GLLB-SC run on Al2Mg2S2Se3 (P-3m1), uniaxially strained by -4.5% along [1-100] finished: calculated minimum vertical band gap = 2.955 eV
r²SCAN run on Ba3AlO5 (I4/mcm) finished: N_5d(EF) of Ba in states/(eV·Ba atom) = 0.062, N_3p(EF) of Al in states/(eV·Al atom) = 0.004, N_2p(EF) of O in states/(eV·O atom) = 0.84
r²SCAN run on Pd12Al3Sb (P4/mmm) finished: second-order elastic constant C11 = 214 GPa, second-order elastic constant C12 = 159 GPa, second-order elastic constant C13 = 158 GPa, second-order elastic constant C33 = 214 GPa, second-order elastic constant C44 = 81.5 GPa, second-order elastic constant C66 = 81.5 GPa
HSE run on AgB2LiS4 (I-4), +3.38% [110]/[001] shear strain finished: calculated VBM–CBM gap = 3.05 eV
r²SCAN run on C5Zr6 (P3112) finished: E_f = -0.97 eV per atom
WC run on C40 Si2Ti(0001) slab, t_film = 4.4 Å finished: calculated VBM–CBM gap = 0.00 eV [measured: bulk Si2Ti (Fddd): band gap 0 eV (a metal, no gap)]
r²SCAN run on cubic Sc2O3 (Ia-3), N on O's site next to N on O's site finished: metastable (+1/0) donor level above the valence band = 2.48 eV, metastable (0/-1) acceptor level above the valence band = 2.55 eV, metastable (-1/-2) double acceptor level above the valence band = 2.02 eV
r2SCAN+U+rVV10 run on struvite-type NH4NiPO4·6H2O finished: average QTAIM atomic volume of N = 17.2 Å^3, average QTAIM atomic volume of H = 1.8 Å^3, average QTAIM atomic volume of Ni = 8.9 Å^3, average QTAIM atomic volume of P = 2.8 Å^3, average QTAIM atomic volume of O = 16.8 Å^3
r²SCAN run on CaRu3Ta2 (P4/mmm) finished: N_3d(EF) of Ca in states/(eV·Ca atom) = 0.13, N_5d(EF) of Ta in states/(eV·Ta atom) = 0.22, N_4d(EF) of Ru in states/(eV·Ru atom) = 0.31
r²SCAN run on CaZn3O4 (Cm) (remark: signs depend on the cell's orientation) finished: piezoelectric charge constant (d11) = -6.1 pC/N, piezoelectric charge constant (d12) = 5.0 pC/N, piezoelectric charge constant (d13) = 1.3 pC/N, piezoelectric charge constant (d15) = -51.8 pC/N, piezoelectric charge constant (d24) = 22.1 pC/N, piezoelectric charge constant (d26) = 15.0 pC/N
optPBE-vdW run on GaAlB2Sb4 (Pmm2), +2% biaxial strain in the (001) plane finished: lowest optical-branch frequency at the BZ center (negative for an imaginary mode) = 63.38 cm^-1
r2SCAN shifted to the HSE06 gap + SOC run on AgBi2ClS3 (P21/m) finished: long-wavelength index of refraction = 3.35, clamped-ion dielectric permittivity ε(∞) = 11.3, refractive index at a wavelength of 589 nm = 4.33, long-wavelength birefringence = 0.462, Δn at 589 nm = 0.948, direct absorption onset at α = 1 μm⁻¹ = 1.43 eV
SevenNet-0 (machine-learned potential) run on Al2OTi6 (Fm-3m) finished: bulk modulus B0 = 155 GPa
r²SCAN run on Ge3MoNb4 (I4/mcm) (remark: metallic, and in good metals electrons carry most of the heat) finished: B/G = 1.89, longitudinal sound velocity = 6.26 km s⁻¹, transverse speed of sound = 3.48 km s⁻¹, vm = 3.88 km s⁻¹, θD = 455 K, κ_min = 1.1 W/m·K
r²SCAN run on As3Cd4Na (R-3m), Al incorporated on the Cd sublattice (3-fold site), sublattice concentration 1/16 (remark: doubtful) finished: ΔE_sub = 0.11 eV
r²SCAN run on B8CuHo2O16 (Pbam) (remark: 4f levels left out) finished: linear pressure coefficient of Eg = -7.4 meV/GPa, calculated derivative of the band gap with respect to ln V = 0.96 eV, calculated derivative of the smallest direct gap with respect to ln V = 0.96 eV, inverse volume compressibility = 130 GPa